Compound & Symmetry & Case & Method & Remark & Vacuum work function [eV] & observed \\
\hline
GaAuCa & Pnma & (1 0 0) surface plane, terminated by Ca over Ga & DFT (r2SCAN) & - & 2.55 & - \\
Ir$_4$NiMn$_3$ & Pmmm & (0 0 1) surface plane, terminated by NiIr over MnIr & DFT (r2SCAN) & - & 5.03 & - \\
WTa & P4/nmm & (1 1 0) surface plane, terminated by WTa over WTa & DFT (r2SCAN) & - & 4.79 & - \\
Fe$_2$Nb$_4$N & Fd-3m & (1 1 1) surface plane, terminated by 3 Fe over 3 Nb & DFT (r2SCAN) & - & 4.21 & - \\
Zr$_2$CO & C2/c & (2 4 -1) surface plane, terminated by Zr$_2$CO over Zr$_2$CO & DFT (r2SCAN) & - & 2.29 & - \\
Al$_2$AgAu$_2$Ca & P-3m1 & (11-20) surface plane, t$_{film}$ = 6.6 Å & DFT (r2SCAN) & - & 4.20 & - \\
BaAu & Cmcm & (010) surface & DFT (r2SCAN) & - & 2.12 & - \\
LaIrRhSnP & P4/nmm & (100) surface, 4.1 Å film & r2SCAN+SOC & - & 3.97 & - \\
Y6In2C & Fm-3m & (111) surface, 11.2 Å film & HISS & - & 3.75 & - \\
In$_2$PtRhBa & P4/nmm & (1 0 0) surface plane, t$_{film}$ = 4.6 Å & DFT (r2SCAN) & - & 3.28 & - \\
La$_5$Sb$_4$Te & Immm & (1 0 5) surface plane & r2SCAN+rVV10 & - & 3.41 & - \\
BaP$_8$ & P-1 & (1 0 1) surface plane & DFT (r2SCAN) & - & 3.68 & - \\
Pt7Ag6 & R-3m & (10-11) surface, 9.0 Å film & HISS & - & 4.47 & - \\
Cr$_3$V$_5$ & - & (110) surface slab, slab thickness of about 8 Å & DFT (LDA) & - & 4.62 & - \\
Sn$_2$Cu & Pnma & (1 0 0) surface plane, t$_{film}$ = 8.0 Å & DFT-PBEsol & doubtful & 4.21 & - \\
Al$_{20}$V$_2$Sc & Fd-3m & (1 1 1) surface plane, terminated by Sc over 3 Al & DFT (r2SCAN) & - & 4.12 & - \\
GaRh$_5$Zr$_2$ & P4/mmm & (1 1 2) surface plane & DFT (r2SCAN) & - & 4.52 & - \\
ScMg2Rh & I4/mmm & (103) surface, ending in Sc over Mg and Rh & DFT (r2SCAN) & - & 3.16 & - \\
Ni2Fe3Sn(PO4)6 (10-14) & R3 & terminated by 2 O over FeSnO2 & DFT (r2SCAN) & - & 7.29 & - \\
NiCe$_2$B$_{10}$ & Pbam & (2 0 1) surface plane, terminated by 2 B over B & DFT (r2SCAN) & - & 3.92 & - \\
Pt$_3$Hf$_2$ & I4/mmm & (1 0 1) surface plane, terminated by Pt over Hf & DFT (r2SCAN) & - & 4.26 & - \\
In$_3$Se$_4$ & R-3m & (0001) surface plane & r2SCAN+rVV10 & - & 4.19 & - \\
Ga$_3$Pd$_5$ & Pbam & (2 0 1) surface plane, terminated by PdGa over Pd & DFT (r2SCAN) & - & 4.79 & - \\
ZnRhRuTi & - & (110) surface slab, ~8 Å thick, outermost Rh replaced by Ir & DFT (r2SCAN) & - & 4.72 & - \\
InNi$_2$Ho$_2$ & Cmmm & (0 0 1) surface plane, terminated by Ni$_2$In over 2 Ho & DFT (r2SCAN) & - & 4.38 & - \\
Ir$_2$SrAs$_2$ & I4/mmm & (1 0 1) surface plane, terminated by As over Ir & DFT (r2SCAN) & - & 4.00 & - \\
GaRhCaSr & - & (11-20) surface slab, ca. 11 Å thick, in the ordered crystal's own setting, outermost Ga sites occupied by Sn & hybrid DFT (HSE06) & doubtful: this k-mesh is coarse for a metal & 3.36 & - \\
Th3ZrC4 & R-3m & (01-15) surface & DFT (r2SCAN) & - & 2.53 & - \\
NiTe2 & Fd-3m & (110) surface, no spin & r2SCAN+rVV10 & - & 4.70 & NiTe2 (P-3m1): work function = 4.5 eV (single crystal, (0001) face, 300 K, low-energy cutoff in two-photon photoemission) \\
Rh$_2$Sc$_7$Se$_2$ & - & (010) surface slab, ca. 14 Å thick, in the ordered crystal's own setting, outermost Rh sites occupied by Ru & DFT-PBEsol & - & 3.89 & - \\
Hf3Ti2S4Se6 & - & V substituting for Ti (next to 1 S and 5 Se) in a sheet, 1 in 4 & DFT-PBEsol & - & 5.53 & - \\
Nd3Cu4Ge4 & Immm & (011) surface, ending in Nd over Cu and Ge & DFT (r2SCAN) & - & 3.46 & - \\